First-principles data

formula; symmetry; case; expt.; functional; remark; volume [Å³/atom]
In3AlP2Sb2; Cm; -; -; PET-MAD-S 1.6 (machine-learned potential); -; 28
Sc3MoSn2N2; P3m1; -; -; MACE-MPA-0 (machine-learned potential); -; 17
CGeV2 MAX phase; -; -; -; rVV10; -; 12
tetragonal ordered Ga0.2Sc0.8N; I4/m; -; -; r2SCAN; -; 11
MnPdCu4; C2/m; -; -; r2SCAN; -; 13
tetragonal CoPd3; P4/mmm; +1% biaxial strain parallel to (001); -; MEAM (force field); -; 14
triclinic Ag2GaSScSe3; P1; -; -; HSE06; -; 26
orthorhombic SnTe3; Cmcm; -; -; rVV10; doubtful: it relaxed to a cell whose proportions differ from the given one's by over 8%; 33
tetragonal BaCa2CuFe2O7; P4/mmm; -; -; r2SCAN+U; -; 12
monoclinic CdMgS4Zn2; Pc; -; -; r2SCANh; -; 22
PdInAgCu; P4mm; -; -; HSE06; -; 17
orthorhombic elemental phosphorus (P); Fmmm; at 3 GPa; P (Cmce) at ambient pressure: volume = 19.03 Å³/atom (293 K, diffraction); r2SCAN+D3(BJ); -; 14